## aluminogermanate sodalite Na4Al3Ge3O12I
r2SCAN results
density ρ: 3.05 g cm⁻³
energy relative to the most stable decomposition products: -17 meV atom⁻¹
energy of cohesion: 5.07 eV atom⁻¹

## Zr4VFe5 [P4/mmm]
r2SCAN results
worst-axis resistivity scaling figure of merit ρ0 × λ: 45.9 ×10⁻¹⁶ Ω m²
spin polarization of the current: 32 %

## SnGeVO6 [P4_2nm, no. 102]
r2SCAN+U results
antiferromagnetic transition temperature: 15 K
mean-field critical temperature: 19 K
Curie-Weiss temperature θCW: -16 K
magnon band width: 11 meV
maximum spin-wave velocity: 6.0 km/s
slowest spin-wave velocity vsw: 3.3 km/s

## Ca2MgPt2 [Immm]
r2SCAN results
root-mean-square displacement of platinum atoms along a at 298 K: 0.085 Å
√⟨u_b²⟩ of Pt at 298 K: 0.095 Å
rms displacement of Pt along c at 298 K: 0.098 Å

## Mg-Ni-Ga compound Mg3Ni4Ga2 [C2/m, no. 12]
r2SCAN results
worst-axis resistivity scaling figure of merit ρ0 × λ: 19.4 ×10⁻¹⁶ Ω m²

## melt-quenched amorphous ZnO-WO3-Ga2O3 (molar ratio 76.3:20.6:3.1)
r2SCAN results
remark: a learned potential made the glass
low-frequency dielectric constant: 12.5

## quartz-type GaAsO4, O self-interstitial (O_i)
r2SCAN with HSE06 band edges results
unpaired-electron count n_unp at a net charge of +3: 1
unpaired-electron count n_unp at a net charge of +2: 2
unpaired-electron count n_unp at a net charge of 0: 0.00
unpaired-electron count n_unp at a net charge of -1: 1
unpaired-electron count n_unp at a net charge of -2: 0.00

## B19 VPt [Pmma, no. 51]
mBEEF results
average volume per atom: 13.7 Å^3/atom
measured: VPt (P4/mmm): volume 14.08 Å³/atom (diffraction)

## FeTiO3 [P1], (001) surface, ending in Fe over 3 O
r2SCAN+U results
mean E_surf: 0.75 J/m2
mean direction-averaged surface stress (tensile positive): -2.0 N/m

## Sc2Mg3Zr2 [Cmmm]
r2SCAN results
average atomic basin volume of scandium from Bader analysis: 16.0 Å^3
average atomic basin volume of magnesium from Bader analysis: 24.1 Å^3
average atomic basin volume of zirconium from Bader analysis: 30.1 Å^3

## Ni5Cu6Zn [Cmmm]
r2SCAN results
intraband plasma frequency: 4.65 eV
rms electron group velocity at EF: 5.19 ×10⁵ m/s
ρλ: 12.1 ×10⁻¹⁶ Ω m²
minimum plasma energy ħω_p: 4.59 eV
largest intraband plasma frequency: 4.73 eV
resistivity–mean free path product along the best axis: 12.0 ×10⁻¹⁶ Ω m²

## TlInCr2O8 (thallium indium chromium oxide) [C2/m, no. 12]
r2SCAN + SOC results
valence-band spin splitting: 0.00 meV
valence-band spin-splitting coefficient α: 0.00 eV Å
conduction-electron spin splitting: 0.00 meV
k-linear conduction-band spin-splitting coefficient: 0.00 eV Å